Calculated properties

Ca₃Ga₈ (Immm) / r2SCAN meta-GGA / hull distance 4 meV per atom / cohesive energy 3.15 eV per atom / Fermi-level density of states 0.32 per eV per atom / band-structure Sommerfeld coefficient γ_band 8.2 mJ/(mol K²) / ρ_calc 4.81 g/cm³
FePt₃ (P6₃/mmc) / r2SCAN meta-GGA / hull distance 48 meV per atom / cohesive energy 5.68 eV per atom / Fermi-level density of states 0.59 per eV per atom / band-structure Sommerfeld coefficient γ_band 5.60 mJ/(mol K²) / ρ_calc 18.07 g/cm³ / DFT+SOC formation energy -0.231 eV per atom [measured: FePt3 (Pm-3m): formation enthalpy = -82.6 kJ/mol; FePt3 (isoferroplatinum, Pm-3m): density = 18.42 g/cm³ (calculated from X-ray cell)]
Sr₂RhAu₃Sn₄ (P4̄m2) / r2SCAN meta-GGA / hull distance 52 meV per atom / cohesive energy 3.82 eV per atom / Fermi-level density of states 0.50 per eV per atom / band-structure Sommerfeld coefficient γ_band 11.7 mJ/(mol K²) / ρ_calc 9.13 g/cm³ / DFT+SOC formation energy -0.594 eV per atom
Ag₂In₈Ga₃ (Cmmm) / r2SCAN meta-GGA / hull distance 59 meV per atom / cohesive energy 2.54 eV per atom / Fermi-level density of states 0.43 per eV per atom / band-structure Sommerfeld coefficient γ_band 13.1 mJ/(mol K²) / ρ_calc 7.14 g/cm³
La₃Ag₂Ga₉ (Immm) / r2SCAN meta-GGA / hull distance 53 meV per atom / cohesive energy 3.63 eV per atom / Fermi-level density of states 0.35 per eV per atom / band-structure Sommerfeld coefficient γ_band 11.3 mJ/(mol K²) / ρ_calc 7.26 g/cm³
Sc₁₈Hf₄Zn₄₁ (P3) / PET-MAD, by thermodynamic integration / melting point predicted by a universal machine-learning interatomic potential 1167 K / ΔH_fus (uMLIP) 844 kJ/mol / volume change on fusion calculated with a universal interatomic potential 2.9 %
SrNi₆Ga₁₂ (R3̄m) / r2SCAN meta-GGA / hull distance 108 meV per atom / cohesive energy 3.70 eV per atom / Fermi-level density of states 0.26 per eV per atom / band-structure Sommerfeld coefficient γ_band 11.8 mJ/(mol K²) / ρ_calc 7.32 g/cm³
Cs₂Mg₃W₄O₁₆ (I4̄2d), element: Mg / harmonic phonons in HSE06 (as a correction to r2SCAN's) (remark: relaxed again to an a axis 8% longer than its try's) / upper-to-lower edge frequency ratio of the lowest phonon band gap (HSE06, 1 if no gap) 1.27 / vibrational zero-point energy (ZPE) with the HSE06 hybrid functional 67.8 meV per atom / S_vib (298 K, HSE06) 720 J/(mol K) / lattice heat capacity at 298 K from HSE06 harmonic phonons 468 J/(mol K) / centroid of the Mg partial vibrational density of states (VDOS) in HSE06 364 1/cm / HSE06 mean force constant of Mg 215 N/m
Ag2NiO2 (R-3m) / r2SCAN+U / isochoric heat capacity C_V at T = 50 K 31.5 J/(mol K) / isochoric heat capacity C_V at T = 100 K 66.0 J/(mol K) / isochoric heat capacity C_V at T = 200 K 99.0 J/(mol K) / isochoric heat capacity C_V at T = 298 K 111.5 J/(mol K) / isochoric heat capacity C_V at T = 600 K 121.0 J/(mol K) / isochoric heat capacity C_V at T = 1000 K 123.5 J/(mol K)
a-Ta₀.₅₆Sc₀.₄₄O₂.₀₆ / r2SCAN+rVV10 (remark: a learned potential made the glass) / vibrational entropy at 300 K 2.31 k_B per atom / zero-point energy 71.1 meV per atom
Y₂NiC₄ (Ibam) / r2SCAN meta-GGA / hull distance 53 meV per atom / cohesive energy 6.57 eV per atom / Fermi-level density of states 0.20 per eV per atom / band-structure Sommerfeld coefficient γ_band 3.29 mJ/(mol K²) / ρ_calc 5.20 g/cm³
AgAsSe₃ (Cmce) / PET-MAD, harmonic, on a structure that the potential relaxed and DFT didn't / first phononic band gap edge ratio from a machine-learned interatomic potential (upper/lower, 1 when there is no gap) 1.24 / MLIP zero-point energy E_ZPE 22.7 meV per atom / MLIP vibrational entropy S_vib at 298 K 226.5 J/(mol K)